DFT results

- Al3GaN3As in Cm: PET-OMat-S (machine-learned potential) cell volume per atom 13.4 Å3/atom
- MAB phase Mn2AlB2 in Cmmm: r2SCAN cell volume per atom 9.6 Å3/atom; vs measured: volume = 9.35 Å³/atom (diffraction)
- Ca4Rh2CuZn in P-6m2: r²SCAN+rVV10 cell volume per atom 27.3 Å3/atom
- Mg(Ta0.893Bi0.107)2O6 in P42/mnm, configurationally random alloy: r2SCAN cell volume per atom 11.5 Å3/atom
- LiNb10O18 in P21/c: r2SCAN cell volume per atom 12.3 Å3/atom
- La6Pd5Ag in Immm: r2SCAN cell volume per atom 25.1 Å3/atom
- W3SnSe4Te4 in Pmm2: r²SCAN+rVV10 cell volume per atom 25.2 Å3/atom
- Ba4Sr2Y3Sb3O18 in P1: r2SCAN cell volume per atom 14.7 Å3/atom
- W(S0.25Se0.75)2 in P63/mmc, configurationally random alloy: r²SCAN+rVV10 cell volume per atom 20.1 Å3/atom
- BiSc2AlTe5 in P3m1: r²SCAN+rVV10 cell volume per atom 30.8 Å3/atom
- Ag6MoBr12 in R-3: r²SCAN+rVV10 cell volume per atom 26.7 Å3/atom
- TiNb2Ru4Al in R3m, R3m configuration, 50% heteroatomic pairs: r2SCAN cell volume per atom 14.8 Å3/atom
- TiPdAl in P-62m: r2SCAN cell volume per atom 15.6 Å3/atom
- C9H7ClO2 in P21/c: r²SCAN+rVV10 cell volume per atom 9.4 Å3/atom
- ZrTiVS6 in Cm: HSE06+D3(BJ) cell volume per atom 18.8 Å3/atom
- TiPdSi in P4/nmm: SevenNet-0 (machine-learned potential) cell volume per atom 15.4 Å3/atom
- beta-BiNbO4, (010)-plane biaxial strain: +1%: PET-OMat-S (machine-learned potential) cell volume per atom 14.4 Å3/atom; vs measured: unstrained BiNbO4 (P-1): volume = 13.55 Å³/atom (diffraction)
- NdSiSe3 in P21/c: r²SCAN+rVV10 cell volume per atom 25.2 Å3/atom
- CaRh3Zn2 in P6/mmm: r2SCAN cell volume per atom 16.8 Å3/atom
- Cu3HfO5 in C2: r2SCAN cell volume per atom 11.0 Å3/atom
- CuHg2InTeS3 in P1: HSE06 cell volume per atom 25.7 Å3/atom
- green phase BaTm2CuO5: r²SCAN+U cell volume per atom 13.2 Å3/atom; vs measured: volume = 13.28 Å³/atom (diffraction)
- spinel ZnSc2Te4: r²SCAN+rVV10 cell volume per atom 29.6 Å3/atom
- Fe5Ni in P4/mmm: r2SCAN cell volume per atom 11.8 Å3/atom